Simulation summary

Formula & Symmetry & Theory & Remark & Formation energy [eV atom⁻¹] & experiment \\
\hline
rhombohedral Rb₄ZnSb₂ & R3̄m & r²SCAN+rVV10 & - & -0.54 & - \\
rhombohedral barium hydride nitride (Ba₂NH) & R3̄m & HSE06 & - & -0.52 & - \\
rhombohedral magnesium metasilicate (MgSiO₃) & R3̄c & PBEsol+D3(BJ) & - & -2.73 & MgSiO3 (enstatite, Pbca): formation enthalpy -1545.1 kJ/mol (298 K) \\
Re3B4C & P-6m2 & r2SCAN & - & -0.25 & - \\
tetragonal CsFeF₄ & P4/mmm & HSE06 & - & -2.82 & - \\
tetragonal HfAg & P4/nmm & r2SCAN & - & -0.11 & - \\
EuPt3B & P4mm & r2SCAN & - & -0.83 & - \\
LuFeCo & Cmcm & r2SCAN & - & -0.18 & - \\
cubic AuCd & P2₁3 & r2SCAN & - & -0.18 & AuCd (Pm-3m): formation enthalpy -37.8 kJ/mol \\
hexagonal PbNbS₂ & P6₃/mmc & r2SCAN & - & -0.98 & - \\
Na2LiBe2F7 & P-421m & r2SCAN & - & -3.31 & - \\
tetragonal TiRuIrIn & P4₂/mmc & r2SCAN & - & -0.61 & - \\
tetragonal Fr₂CeI₄Br₂ & I4/mmm & r²SCAN+rVV10 & - & -1.70 & - \\
monoclinic GeBr·H₂O & Cm & r²SCAN+rVV10 & - & -0.77 & - \\
hexagonal K₅AuP₂ & P6₃/mmc & r²SCAN+rVV10 & - & -0.49 & - \\
monoclinic RbInCrSe₃ & C2/m & r²SCAN+rVV10 & - & -0.92 & - \\
tetragonal SrAl₄ & I4/mmm & PBEsol & - & -0.22 & - \\
hexagonal HfNbN₂ & P6̄m2 & LDA & - & -1.85 & - \\
hexagonal BaMgTl & P6₃/mmc & r2SCAN & - & -0.34 & - \\
orthorhombic Nb₂FeCoB₂ & Pmc2₁ & r2SCAN & - & -0.50 & - \\
rhombohedral bismuth trichloride (BiCl₃) & R3̄ & r²SCAN+rVV10 & - & -1.19 & BiCl3 (phase not stated): formation enthalpy -379 kJ/mol, or -0.982 eV/atom (298 K) \\
orthorhombic Li₄BeN₂ & Pnnm & PBE & - & -0.54 & - \\
triclinic cupric nitrate (Cu(NO₃)₂) & P1̄ & r²SCAN+rVV10 & - & -0.41 & Cu(NO3)2 (phase not stated): formation enthalpy -302.9 kJ/mol (298 K) \\
In2NAs & P-4m2 & r²SCAN+D4 & doubtful: it includes the strain energy of another functional's geometry & -0.06 & - \\
trigonal BiAl₂Te₂ & P3̄m1 & r²SCAN+D4 & - & -0.33 & - \\
TiNiSi-type LaPtSn & Pnma & r2SCAN & - & -1.15 & - \\
monoclinic BaBi₂ & P2₁/m & r²SCAN+rVV10 & - & -0.82 & - \\
cubic Cs₂BiCl₆ & Fm3̄m & r²SCAN+rVV10 & - & -1.68 & - \\
orthorhombic Na₄Ti₁₁O₂₄ & Cmcm & r2SCAN & - & -3.14 & - \\
tetragonal LiZr₃P₄ & I4/mmm & PBEsol & - & -1.19 & - \\
BiNbO4 & Cc & r²SCAN+D3 & - & -2.31 & - \\
cubic ZrAu₂Cd & Fm3̄m & r2SCAN & - & -0.51 & - \\